Calculated properties

Task: estimate the HSE06 result for In₂O(TeO₃)₂ [C2/c].
Answer: calculated direct band gap 4.13 eV, calculated energy gap including spin-orbit interaction 3.98 eV and calculated minimum vertical band gap in the presence of SOC 4.10 eV

Task: estimate the HSE06 result for TiNiSi [F-43m].
Answer: calculated direct band gap 1.81 eV and calculated energy gap including spin-orbit interaction 1.03 eV

Task: estimate the HSE06 result for Bi₂SnO₅ [Pnma].
Answer: calculated direct band gap 2.85 eV and calculated energy gap including spin-orbit interaction 2.09 eV

Q: What does HSE06 give for Na₂AgAs [Cmme]?
A: The calculated direct band gap is 1.31 eV.

Measurements on Fe2B2O5 (P-1) find a band gap of 3.6 eV (absorption edge from diffuse reflectance).
Q: What does HISS give for Fe₂B₂O₅ [P1̄] (r2SCAN+U relaxed structure)?
A: The calculated direct band gap is 5.26 eV.

Q: What does r2SCAN0 give for ordered Sr₀.₈Ca₀.₂O [I4/m]?
A: The calculated direct band gap is 6.04 eV, the volumetric mass density is 4.79 g cm⁻³ and the energy above the lowest-energy combination of other phases is 20 meV per atom.

Q: What does HSE06 give for CeTaO4 [P21/c]?
A: The calculated direct band gap is 3.68 eV.

Task: estimate the HSE06 result for C₁₁H₁₆N₂O₄S [P2₁].
Answer: calculated direct band gap 3.66 eV and calculated energy gap including spin-orbit interaction 3.66 eV

Task: estimate the HSE06 result for weberite-type Sm₃TaO₇ [C222₁] (remark: 4f levels left out).
Answer: calculated direct band gap 5.37 eV, calculated energy gap including spin-orbit interaction 5.02 eV and calculated minimum vertical band gap in the presence of SOC 5.25 eV

Task: estimate the HSE06 result for VHTeSe [R3m].
Answer: calculated direct band gap 1.79 eV, calculated energy gap including spin-orbit interaction 1.12 eV and calculated minimum vertical band gap in the presence of SOC 1.67 eV

Task: estimate the HSE06 result for MgGe4Te5 [I4].
Answer: calculated direct band gap 1.05 eV

Task: estimate the r2SCAN+rVV10 result for LiHgGaCl₄ [C2/m].
Answer: calculated direct band gap 3.35 eV and calculated energy gap including spin-orbit interaction 3.08 eV

Task: estimate the HSE06 result for ClF₃ [Pnma].
Answer: calculated direct band gap 4.90 eV

Q: What does HSE06 give for Tl₂RhF₅ [C2/c]?
A: The calculated direct band gap is 2.94 eV, the calculated energy gap including spin-orbit interaction is 2.93 eV and the calculated minimum vertical band gap in the presence of SOC is 2.93 eV.

Q: What does HSE06 give for C₇H₁₀ClN₃O₃S [P1̄]?
A: The calculated direct band gap is 4.89 eV and the calculated energy gap including spin-orbit interaction is 4.75 eV.

Q: What does HSE06 give for CaSn(BO3)2 [R-3]?
A: The calculated direct band gap is 6.24 eV.